Simulation summary

We ran HSE06 on CsLiInBr3 (P21/m, No. 11) and found that its calculated minimum direct band gap is 3.70 eV and its calculated band gap including spin-orbit coupling is 3.64 eV.
When sulvanite-type Cu3NbSe4 is calculated with LDA, the calculated minimum direct band gap is 1.77 eV. When Cu3NbSe4 (P-43m) is measured, the smallest direct gap is 2.45 eV (powder, optical absorption).
We ran HSE06 on YSb3Te6 (P21/m, No. 11) and found that its calculated minimum direct band gap is 0.77 eV and its calculated band gap including spin-orbit coupling is 0.54 eV.
When Th3Ni3Sb4 (I-43d, No. 220) is calculated with HSE06, the calculated minimum direct band gap is 1.18 eV and the calculated band gap including spin-orbit coupling is 0.91 eV.
When CsTlO (C2/m, No. 12) is calculated with HSE06, the calculated minimum direct band gap is 2.63 eV, the calculated band gap including spin-orbit coupling is 2.19 eV and the calculated minimum direct band gap with spin-orbit coupling is 2.62 eV.
We ran HSE06 on K3Sm2ErSe6 (C2/m) (remark: 4f levels left out) and found that its calculated minimum direct band gap is 3.17 eV.
When Tl2MnScO6 (P1, No. 1) is calculated with HSE06, the calculated minimum direct band gap is 1.65 eV and the calculated band gap including spin-orbit coupling is 1.62 eV.
We ran GW (G0W0@r2SCAN) on BaGaH5 (P21, No. 4) and found that its calculated minimum direct band gap is 5.63 eV, its quasiparticle weight at the valence band maximum is 0.78, its quasiparticle residue at the bottom of the conduction band is 0.83, its calculated band gap including spin-orbit coupling is 5.31 eV and its calculated minimum direct band gap with spin-orbit coupling is 5.63 eV.
We ran HSE06 on MgAl2Se4 (I-4, No. 82) and found that its calculated minimum direct band gap is 3.72 eV and its calculated band gap including spin-orbit coupling is 3.60 eV.
We ran HSE06+D3 on Li2BaGeTe4 (I-42m, No. 121) and found that its calculated minimum direct band gap is 0.73 eV, its calculated band gap including spin-orbit coupling is 0.74 eV, its calculated density is 5.13 g/cc and its decomposition energy (negative if stable) is 13 meV/atom.
We ran HSE06 on C12H15N5O3 (P-1, No. 2) and found that its calculated minimum direct band gap is 4.02 eV and its calculated band gap including spin-orbit coupling is 3.96 eV.
When Na2Ti(PO4)2 (P-3) is calculated with HSE06, the calculated minimum direct band gap is 4.72 eV and the calculated band gap including spin-orbit coupling is 4.64 eV.
When Na2TiSe3 (C2/m, No. 12) is calculated with HSE06, the calculated minimum direct band gap is 1.77 eV.
When GeS2 (I-42d, No. 122) is calculated with HSE06, the calculated minimum direct band gap is 3.88 eV, the calculated density is 3.07 g/cc and the decomposition energy (negative if stable) is 29 meV/atom. As measured, GeS2 (orthorhombic, Fdd2) has a density of 2.942 g/cm³ (287 K).
When Rb2CdBr4 (P21/m, No. 11) is calculated with HSE06, the calculated minimum direct band gap is 4.36 eV and the calculated band gap including spin-orbit coupling is 4.29 eV.
When Cu2O(SO4) (Pnnm, No. 58) is calculated with HSE06, the calculated minimum direct band gap is 2.88 eV.
When La2O2(CO3) (Ama2, No. 40) is calculated with HSE06, the calculated minimum direct band gap is 5.49 eV and the calculated band gap including spin-orbit coupling is 5.48 eV.
We ran HSE06 on Cs2ZnTe2 (P42/mcm) and found that its calculated minimum direct band gap is 2.93 eV.
When MgZnNiF6 (P-31c, No. 163) is calculated with r2SCAN+U, the calculated minimum direct band gap is 5.36 eV.
We ran HSE06 on FrLuCuS3 (Cmcm, No. 63) and found that its calculated minimum direct band gap is 0.96 eV.
When CsFeHfS3 (P-1, No. 2) is calculated with HSE06, the calculated minimum direct band gap is 0.90 eV and the calculated band gap including spin-orbit coupling is 0.89 eV.
When TlInO4H2 (R-3m) is calculated with HSE06, the calculated minimum direct band gap is 2.43 eV and the calculated band gap including spin-orbit coupling is 2.37 eV.
We ran HSE06 on Li4CaSb2 (R-3m, No. 166) and found that its calculated minimum direct band gap is 2.19 eV.
When kröhnkite (Na2Cu(SO4)2·2H2O) is calculated with HSE06, the calculated minimum direct band gap is 4.24 eV.
We ran HSE06 on C22H30FeO4 (P-1, No. 2) and found that its calculated minimum direct band gap is 5.12 eV and its calculated band gap including spin-orbit coupling is 5.09 eV.
We ran HSE06 on CaGeS2 (Pmc21, No. 26) and found that its calculated minimum direct band gap is 1.06 eV and its calculated band gap including spin-orbit coupling is 1.06 eV.
When KGdThTe6 (Amm2, No. 38) is calculated with HSE06, the calculated minimum direct band gap is 0.42 eV.
We ran revPBE on matlockite-type PbBrF (remark: it relaxed far from the starting structure) and found that its calculated minimum direct band gap is 3.37 eV.
When NbS4 (C2/c, No. 15) is calculated with HSE06, the calculated minimum direct band gap is 1.67 eV and the calculated band gap including spin-orbit coupling is 1.60 eV.
We ran HSE06 on NiTeF6 (R-3, No. 148) and found that its calculated minimum direct band gap is 4.91 eV and its calculated band gap including spin-orbit coupling is 4.73 eV.
When LiAs3O8 (P21/c, No. 14) is calculated with HSEsol, the calculated minimum direct band gap is 3.26 eV, the calculated band gap including spin-orbit coupling is 3.26 eV, the calculated density is 5.62 g/cc and the decomposition energy (negative if stable) is 39 meV/atom.
When Ra2LuTaO6 (Fm-3m, No. 225) is calculated with HSE06, the calculated minimum direct band gap is 5.12 eV, the calculated band gap including spin-orbit coupling is 4.96 eV and the calculated minimum direct band gap with spin-orbit coupling is 4.96 eV.